r2SCAN predicts that Hf<sub>2</sub>N<sub>2</sub>O (C2/m, No. 12) has an energy above the ground-state hull of 78 meV per atom, a cohesive energy per atom of 7.42 eV/atom, a theoretical density of 9.88 g/cm^3 and a SOC-corrected formation energy of -2.389 eV/atom.
r2SCAN+rVV10 predicts that MgCrO<sub>4</sub>·5H<sub>2</sub>O (P-1, No. 2) has an incompressibility of 37 GPa.
r2SCAN+rVV10 gives Ba<sub>2</sub>CrS<sub>4</sub> (Pnma, No. 62) a number of 5p electrons per barium atom in filled states of 6.0, a normalized first moment of the occupied Ba 5p projected density of states about the VBM of -12.97 eV, a number of 3d electrons per chromium atom in filled states of 4.8, a normalized first moment of the occupied Cr 3d projected density of states about the VBM of -2.94 eV, a number of 3p electrons per sulfur atom in filled states of 5.0 and a normalized first moment of the occupied S 3p projected density of states about the VBM of -2.78 eV.
LDA gives Te<sub>4</sub>VZr (P-3m1, No. 164) (2 + 2 superlattice) a calculated band gap of 0.00 eV.
r2SCAN gives In<sub>7</sub>La<sub>3</sub>Ni<sub>2</sub> (Cmmm, No. 65) an interband contribution to ε<sub>2</sub> at 3 eV of 10 and an interband contribution to ε<sub>2</sub> at 5 eV of 8.4.
r2SCAN + SOC gives electrons in PtS (P42/mmc) (remark: The undoped crystal's own electrons and holes change the coefficient by 10 μV/K or more up to 10¹⁸ per cm³ at 600 K and up to 10¹⁹ at 900 K, and the second set's often at heavier doping and lower temperature too. Those values hang on the gap, and on giving electrons and holes the same relaxation time. r2SCAN usually makes a gap too narrow. HSE06 gives these bands a gap of 1.48 eV) an absolute Seebeck coefficient S(T = 600 K) at doping level N = 1e+18 cm⁻³ of -642 μV K⁻¹, an absolute Seebeck coefficient S(T = 600 K) at doping level N = 1e+19 cm⁻³ of -466 μV K⁻¹, an absolute Seebeck coefficient S(T = 600 K) at doping level N = 1e+20 cm⁻³ of -270 μV K⁻¹ and an absolute Seebeck coefficient S(T = 600 K) at doping level N = 1e+21 cm⁻³ of -97 μV K⁻¹.
r2SCAN predicts that NaZnAsO<sub>4</sub> (sodium zinc arsenate) (P6<sub>3</sub>, No. 173) has a zinc electric field gradient (V<sub>zz</sub>) of 2.24 ×10²¹ V/m², a Zn quadrupolar asymmetry parameter η<sub>Q</sub> of 0.46, a magnitude of C<sub>Q</sub>(Zn) of 6.61 MHz, a highest Zn NQR frequency of 1.91 MHz, an arsenic electric field gradient (V<sub>zz</sub>) of -1.26 ×10²¹ V/m² and an As quadrupolar asymmetry parameter η<sub>Q</sub> of 0.77.
r2SCAN predicts that Co2FeGe (P4/mmm) has a m(Co) of 1.53 μ_B and a m(Fe) of 3.12 μ_B. Measurements on Co2FeGe (Fm-3m) find an ordered moment of 2.56 μB (for Fe, 5 K, powder neutron diffraction).